KPrPdO<sub>3</sub> [C2/m], T = 300 K; DFT-r2SCAN; ω at 50% κ<sub>ph</sub> accumulation 52 1/cm; ω at 90% κ<sub>ph</sub> accumulation 191 1/cm
In7GaP8 [F-43m]; r2SCAN+rVV10; F<sub>vib</sub>(50 K) 39 meV per atom; F<sub>vib</sub>(100 K) 35 meV per atom; F<sub>vib</sub>(200 K) 17 meV per atom; F<sub>vib</sub>(298 K) -10 meV per atom; F<sub>vib</sub>(600 K) -136 meV per atom; F<sub>vib</sub>(1000 K) -360 meV per atom
PtTe2 [P-3m1], Bi substituting for Pt, 1 in 9; r2SCAN+D3(BJ)+SOC (remark: doubtful); average DOS within approximately ±0.4 eV of the Fermi level 0.392 states/eV per atom
Ba<sub>2</sub>GaZrSe<sub>5</sub> [Cmc2<sub>1</sub>]; r2SCAN+rVV10; V/N 28.0 Å3/atom
Ag<sub>9</sub>Zn<sub>2</sub>Sn [P4/mmm]; DFT-r2SCAN; V/N 17.3 Å3/atom
LiTlHgTe2 [C2/m]; r2SCAN+rVV10; mean Li Bader volume 4.0 Å³; mean Tl Bader volume 30.9 Å³; mean Hg Bader volume 28.4 Å³; mean Te Bader volume 42.5 Å³
MgCd4S2Se3 [R3m]; PET-MAD-S 1.6 (machine-learned potential); V/N 26.8 Å3/atom
Ba<sub>2</sub>InWO<sub>6</sub> [I4/mmm]; r2SCAN+U; incompressibility 158 GPa
Pd5InGe [P4/mmm]; DFT-r2SCAN; mean Pd Bader volume 17.1 Å³; mean In Bader volume 14.8 Å³; mean Ge Bader volume 12.6 Å³
Cs<sub>7</sub>O<sub>2</sub>Br<sub>3</sub> [I4/mmm]; DFT-HSE06; computed E<sub>g</sub> (direct) 1.79 eV; computed SOC-corrected band gap 1.79 eV
rubidium indium pyrophosphate [P2<sub>1</sub>/c]; DFT-r2SCAN; E<sub>hull</sub> 0.0 meV per atom; cohesive energy E<sub>c</sub> 5.10 eV per atom; volumetric mass density 3.82 g/cc
PtBe(110) [P2<sub>1</sub>3]; DFT-r2SCAN; surface energy per unit area 1.84 J m⁻²
Sc<sub>2</sub>IrPt [P4/mmm]; DFT-r2SCAN; modulus of rigidity 43.7 GPa; tensile modulus 121 GPa; Poisson's ratio ν 0.38; volumetric mass density 11.6 g/cc; bulk modulus (K) 165 GPa; universal elastic anisotropy index 3.4
ZrRhIrIn [I-4m2]; DFT-r2SCAN; Zr 4d partial density of states at the Fermi level per eV per Zr atom 0.28; Rh 4d partial density of states at the Fermi level per eV per Rh atom 0.24; Ir 5d partial density of states at the Fermi level per eV per Ir atom 0.19; In 5s partial density of states at the Fermi level per eV per In atom 0.019; In 5p partial density of states at the Fermi level per eV per In atom 0.17
LaBiZnFeO6 [Pc]; r2SCAN+U; Pugh ratio (K/G) 3.34; longitudinal wave speed c<sub>L</sub> 5.18 km/s; transverse sound velocity 2.39 km/s; mean sound speed 2.70 km/s; Debye temperature T<sub>D</sub> 336 K; κ<sub>L</sub>,min 0.97 W/m-K
chromium potassium sulfate [P-3], T = 300 K; r2SCAN+U; median phonon group velocity (heat-carrying modes, minimum-κ direction) 1.3 km/s
Ba2Y2Mn4O11 [Cmmm]; r2SCAN+U; V/N 12.3 Å3/atom
BaSr4O5 [C2/m]; DFT-r2SCAN; closest Sr–O contact distance 2.52 angstrom; closest Ba–O contact distance 2.69 angstrom
MgSc<sub>4</sub>Se<sub>5</sub> [I4/m]; DFT-r2SCAN; closest Mg–Se contact distance 2.68 angstrom; closest Sc–Se contact distance 2.70 angstrom
CrTiV<sub>2</sub>O<sub>10</sub> [P-4m2]; r2SCAN+rVV10; mean Cr Bader volume 7.0 Å³; mean Ti Bader volume 8.4 Å³; mean V Bader volume 6.6 Å³; mean O Bader volume 14.8 Å³
Ag4Zn2Al [Cmmm]; DFT-PBEsol (remark: doubtful); average DOS within approximately ±0.2 eV of the Fermi level 0.329 states/eV per atom
SrO2 [Cmcm]; DSH; computed electronic band gap 7.06 eV
chalcopyrite silver aluminum selenide [I-42d]; DFT-HSE06; computed E<sub>g</sub> (direct) 2.31 eV; vs experiment: band gap 2.5 eV
MgCr<sub>2</sub>O<sub>6</sub> [Amm2]; r2SCAN+U; average phonon frequency of the Mg atoms 322 1/cm; average phonon frequency of the Cr atoms 407 1/cm; average phonon frequency of the O atoms 463 1/cm